composition & method & cell volume V [Å³] \\
\hline
BaTbO3 (R-3c, hexagonal axes, 30 atoms per cell, diffraction) & experiment & 471.1 \\
FeIn2S4 (indite, Fd-3m, Z = 8, disordered cation model) & experiment & 1197 \\
MgO (rock salt, Fm-3m, Z = 4, powder, 298 K, X-ray diffraction) & experiment & 74.94 \\
NiO (Fm-3m, Z = 4, diffraction) & experiment & 72.88 \\
CaV2CuO7 (P2/c, Z = 6, diffraction) & experiment & 902.1 \\
Pu5Ir4 (Pnma, Z = 4, diffraction) & experiment & 788.6 \\
LiPb (R-3m, hexagonal axes, 6 atoms per cell, diffraction) & experiment & 133.3 \\
Ce2In8Ir (P4/mmm, 11 atoms per cell, 298 K, diffraction) & experiment & 266.1 \\
TiPtSi (Pnma, Z = 4, powder XRD) & experiment & 176.7 \\
FeAl (body-centred cubic, Pm-3m, Z = 1) & experiment & 24.72 \\
LaVO3 (perovskite, Pm-3m, 5 atoms per cell) & experiment & 59.78 \\
Hf (hcp, P63/mmc, 2 atoms per cell) & experiment & 45.05 \\